DFT results

tetradymite-type Bi2TeSe2 | r²SCAN+rVV10 (remark: without LO-TO splitting) | maximum zone-center phonon frequency (no LO-TO splitting): 171 cm⁻¹; vs expt.: highest zone-centre phonon = 159 cm⁻¹ (rhombohedral tetradymite-type, 300 K, polarised micro-Raman)
C4 O5 Zr1 (P1) | r²SCAN+rVV10 | energy above the convex hull of competing phases: 362 meV atom⁻¹
Cu1 Ga1 Ti2 (I4/mmm) | GGA-PBEsol | lowest zone-center optical phonon frequency (negative if imaginary): 144.8 cm⁻¹ | e-ph resistivity at 300 K (I ∥ ab): 19.49 μΩ-cm | phonon-induced electrical resistivity in the c direction at 300 K: 32.69 μΩ-cm | e-ph coupling constant: 0.434 | mean free path of electrons at 300 K: 3.765 nm
potassium hexahydroxostannate (R-3) | r²SCAN+rVV10 | density: 3.26 g/cm^3 | energy above the convex hull of competing phases: -35 meV atom⁻¹ | E_coh per atom: 3.92 eV atom⁻¹; vs expt.: density = 3.197 g/cm³ (trigonal)
Be2 Ir1 Si1 (Pmmn) | r²SCAN | net spin moment: 0.00 μ_B/atom
Li6 Rh1 Sr1 (R-3m) | r²SCAN | density: 2.24 g/cm^3 | energy above the convex hull of competing phases: 72 meV atom⁻¹ | E_coh per atom: 2.09 eV atom⁻¹ | electronic density of states at the Fermi level N(EF): 0.44 per eV per atom
aluminium antimonide | HSE06@PBE | theoretical minimum vertical band gap: 2.252 eV; vs expt.: smallest direct gap = 2.39 eV (zincblende, 0 K)
aluminium phosphide (F-43m), on the lattice of AlAs | GW (G0W0 from PBE) | theoretical minimum vertical band gap: 3.200 eV; vs expt.: unstrained AlP (F-43m): smallest direct gap = 3.55 eV (300 K)
Ba1 Fe2 O1 Se2 (Pmmn) | r²SCAN+rVV10 | density: 5.26 g/cm^3 | energy above the convex hull of competing phases: 35 meV atom⁻¹ | E_coh per atom: 4.78 eV atom⁻¹
Co1 H1 La1 Si1 (P4/nmm) | r²SCAN | ρ(300 K) for 8 nm × 8 nm wire from r2SCAN: 50.3 μΩ-cm
ScInN2 (P-4m2), -2% biaxial strain in the (001) plane | GGA-PBEsol | bulk modulus K: 150 GPa
Ti2VCN2 (I4mm), on the lattice of Ti2HfCN2 | DFT-LDA | density of states within about 0.2 eV of the Fermi energy: 0.507 states/eV per atom